According to r2SCAN, Ac3ThBi4 [C2/m] has a formation energy from the elements of -1.2 eV atom⁻¹.
According to r²SCAN+rVV10, beta-SbO2 [C2/c] has a formation energy from the elements of -1.6 eV atom⁻¹. In experiments on Sb2O4 (phase not stated), the formation enthalpy is -895 kJ/mol (298 K).
According to r2SCAN, SrPtH4 [Immm] has a formation energy from the elements of -0.6 eV atom⁻¹.
At the SevenNet-0 (machine-learned potential) level, CdAl2O4 [Pnma] shows a formation energy from the elements of -2.4 eV atom⁻¹. As measured, CdAl2O4 (Fd-3m) has a formation enthalpy of -2.838 eV/atom (298 K, Kubaschewski's thermochemical tables).
According to r²SCAN+U, a random mixed crystal of LaVxPd1−xO3 (x = 0.75) [P21/c] has a formation energy from the elements of -3.0 eV atom⁻¹.
At the r2SCAN level, FeCu3 [R-3m] shows a formation energy from the elements of 0.1 eV atom⁻¹.
At the r2SCAN level, Sr2Mn2OSe2F2 [I4/mmm] shows a formation energy from the elements of -2.6 eV atom⁻¹.
At the r2SCAN level, CaFeIrGe2 [I-4m2] shows a formation energy from the elements of -0.5 eV atom⁻¹.
According to r²SCAN+rVV10, Sc2Si5Sb3 [Cm] has a formation energy from the elements of 0.0 eV atom⁻¹.
At the r²SCAN+rVV10 level, La4AsS3 [Pm-3m] shows a formation energy from the elements of -2.3 eV atom⁻¹.
According to MACE-MPA-0 (machine-learned potential), Ag4O3 [I41/amd] has a formation energy from the elements of -0.2 eV atom⁻¹.
According to PBEsol, Sc4Co [I4/m] has a formation energy from the elements of -0.1 eV atom⁻¹.
At the r²SCAN+rVV10 level, GaAl2Sb3 [Cc] shows a formation energy from the elements of -0.2 eV atom⁻¹.
According to PET-MAD-S 1.6 (machine-learned potential), Hg3Zn2Te5 [R3m] has a formation energy from the elements of -0.3 eV atom⁻¹.
According to r2SCAN, LaPdPt2Si2 [P-3m1] has a formation energy from the elements of -1.0 eV atom⁻¹.
According to HSE06, SrLa2Te4 [I-42d] has a formation energy from the elements of -1.9 eV atom⁻¹.